r2SCAN gives CsMoO2(NO3)3 (C2) a strongest infrared line of 1285 cm-1, a strongest infrared line's intensity of 1329 km/mol, a total infrared intensity of 7661 km/mol and a highest polar longitudinal frequency of 1644 cm-1. r2SCAN gives zinc aluminum sulfide (I-4) a bulk over shear modulus of 1.64, a longitudinal sound speed of 5.77 km/s, a transverse sound speed of 3.35 km/s, a mean sound speed of 3.72 km/s, a Debye temperature of 402 K and a minimum lattice thermal conductivity of 0.92 W/(m K). HSE06+D3 gives AlPSe (P21/m) a theoretical smallest direct gap of 1.653 eV, a shear modulus (Hill average) of 10.05 GPa, a Young's modulus (Hill average) of 25.56 GPa and a Poisson's ratio (Hill average) of 0.272. r2SCAN predicts that Ca3BiO3Cl3 (Pnma) has a theoretical least direct gap slope with log volume of 3.76 eV and a hydrostatic bulk modulus of 38.4 GPa. r2SCAN predicts that Zr2Cu (I4/mmm) has a plasma energy of 3.8 eV, a root mean square Fermi speed of 0.46 ×10⁶ m/s, a states of both spins at Fermi level of 0.51 per eV per atom, an electron phonon coupling lambda of 0.49, a transport electron phonon coupling of 0.48 and a phonon energy below which half of the transport coupling lies of 9.2 meV. Experimentally, unstrained Ni (fcc, Fm-3m) has a saturation moment per atom of 0.61 μB. PBEsol predicts that hcp nickel ([0001]–[1-100] shear strain: +0.75%) has a magnetic moment of 0.67 μB per atom. r2SCAN predicts that Y7Ru2Bi2 (Imm2) has a states at Fermi level with spin-orbit coupling of 0.59 per eV per atom. PET-OMat-S (machine-learned potential) predicts that Ti3ZrBi2P2 (P-6m2) (ordered P3m1 structure with 23% unlike-atom pairs) (remark: doubtful: a label or description may not fit the structure that was computed) has an energy relative to the P3m1 order with 27% unlike pairs of 1.845 meV/atom. r2SCAN gives Ba2IrO4 (I4/mmm) a formation energy of -2.13 eV per atom. r2SCAN with HSE06 band edges gives C replacing P (C_{P}) in BaGe2P2 (P42mc) a zero phonon line (electron capture at charge 0) of 0.91 eV, a relaxation energy (electron capture at charge 0) of 0.40 eV, a mean phonon energy (electron capture at charge 0) of 20 meV, a lower bound on the Huang Rhys factor (electron capture at charge 0) of 19.4, a classical barrier to nonradiative capture (electron capture at charge 0) of 0.16 eV and an emission peak if radiative (electron capture at charge 0) of 0.51 eV. r2SCAN+U predicts that Am5V2O12 (C2/m) has a states at the Fermi level of 0.46 per eV per atom. r2SCAN predicts that YRhAl11 (C2/m) has a reflectance (450 nm) of 70 %, a reflectance (550 nm) of 72 %, a reflectance (633 nm) of 74 % and a reflectance (650 nm) of 75 %. r2SCAN with spin–orbit coupling predicts that electron carriers in half-Heusler HoAuSn (remark: The undoped crystal's own electrons and holes change the coefficient by 10 μV/K or more up to 10²⁰ per cm³ at 300 K, up to 10²⁰ at 600 K and up to 10²⁰ at 900 K, and the second set's often at heavier doping and lower temperature too. Those values hang on the overlap, and on giving electrons and holes the same relaxation time. r2SCAN can close a real gap. In the DFT code and without spin-orbit coupling, HSE06 gives these bands a gap of 0.21 eV) has a highest power factor over relaxation time (300 K) of 12 ×10¹⁰ W/(m K² s), a highest power factor over relaxation time (600 K) of 33 ×10¹⁰ W/(m K² s) and a highest power factor over relaxation time (900 K) of 57 ×10¹⁰ W/(m K² s). PBEsol gives C10H8Cl2CuI2N2 (P-1) a theoretical band gap of 1.26 eV. r2SCAN predicts that Sc2InS4 (Fd-3m) has a plasma frequency of 2.46 eV, a rms Fermi velocity of 3.43 ×10⁵ m/s and a resistivity times mean free path of 29.7 ×10⁻¹⁶ Ω m². Measurements on unstrained CdS (β, zincblende, F-43m) find a band gap of 2.5 eV. DD-RSH-CAM predicts that zinc-blende CdS (F-43m) (+0.75% shear strain between [110] and [001]) has a theoretical band gap of 2.58 eV. EAM (force field) predicts that MoPt7 (I4/mmm) has a shear modulus (Hill average) of 54.32 GPa, a Young's modulus (Hill average) of 152.1 GPa, an elastic constant C11 of 302.1 GPa, an elastic constant C12 of 227.0 GPa, an elastic constant C13 of 231.2 GPa and an elastic constant C33 of 301.7 GPa. r2SCAN gives the (11-20) surface of Ba2CuZn (R3m) (8.9 Å film) a surface energy of 0.51 J/m². r2SCAN predicts that Sr2NiIr3Ga4 (P-4m2) has a field gradient Vzz (Sr) of -1.89 ×10²¹ V/m², a field gradient's asymmetry (Sr) of 0.84, a quadrupole coupling size (Sr) of 14.0 MHz, a highest NQR line (Sr) of 2.19 MHz and a field gradient's asymmetry (Ni) of 0.00. HSE06 predicts that Tl2Cu2SeS3 (C2) has a theoretical band gap with spin-orbit coupling of 0.00 eV. r2SCAN with HSE06 band edges predicts that S vacancy in CaCu2S2 (P-3m1) has a zero phonon line (hole capture at charge -1) of 2.12 eV, a relaxation energy (hole capture at charge -1) of 0.75 eV, a mean phonon energy (hole capture at charge -1) of 14 meV, a lower bound on the Huang Rhys factor (hole capture at charge -1) of 54.7, a classical barrier to nonradiative capture (hole capture at charge -1) of 0.63 eV and an emission peak if radiative (hole capture at charge -1) of 1.38 eV. PBEsol predicts that HfAu3 (I4/mmm) has a lowest optical phonon at the zone centre (negative if imaginary) of 102.2 cm⁻¹. r2SCAN+rVV10 gives LiZn3AlO8H8Br4Cl2 (P1) a magnetic moment of 0.00 μB per atom. Experimentally, Mg3N2 (Ia-3) has a band gap of 2.8 eV. HSE06 predicts that trimagnesium dinitride (Ia-3) has a theoretical band gap of 2.78 eV. r2SCAN+rVV10 with HSE06 band edges gives Al on Ge's site in La3CuGeSe7 (P63) a transition level above valence band (0/-1) of 0.05 eV and a transition level below conduction band (0/-1) of 2.09 eV. r2SCAN with spin–orbit coupling predicts that TiMnCo2Pt2Al2 (P-4m2) has an orbital moments (spins along c, Co) of 0.030 μB. AM05 predicts that huntite-type gadolinium ferroborate has a bulk modulus of 164 GPa. r2SCAN+rVV10 gives BaO (100) on a CaSe (100) substrate a work of separation of 0.515 J/m², a shortest distance across of 2.18 Å and an interface dipole of -1.24 eV. r2SCAN gives Gd3AcV4O16 (C222) an electron effective mass of 1.30 electron masses. r2SCAN predicts that La5Sc2Mg (I4mm) has an electrons per atom (filled shells, La 5d) of 2.6, a band centre from the Fermi level (filled shells, La 5d) of -0.99 eV, an electrons per atom (filled shells, La 4f) of 0.1, a band centre from the Fermi level (filled shells, La 4f) of -0.60 eV, an electrons per atom (filled shells, Sc 3d) of 1.5 and a band centre from the Fermi level (filled shells, Sc 3d) of -0.70 eV. r2SCAN predicts that CaMgAuIn (Amm2) has a shear modulus of 22.9 GPa, a Young's modulus of 60.5 GPa, a Poisson ratio of 0.32, a density of 6.64 g/cm³, a hydrostatic bulk modulus of 55.4 GPa and a universal anisotropy index of 1.9. r2SCAN+U predicts that VP2O7 (Fdd2) (at T = 600 K) has a frequency below which heat is carried in 100 nm grains (50%) of 111 cm-1 and a frequency below which heat is carried in 100 nm grains (90%) of 740 cm-1.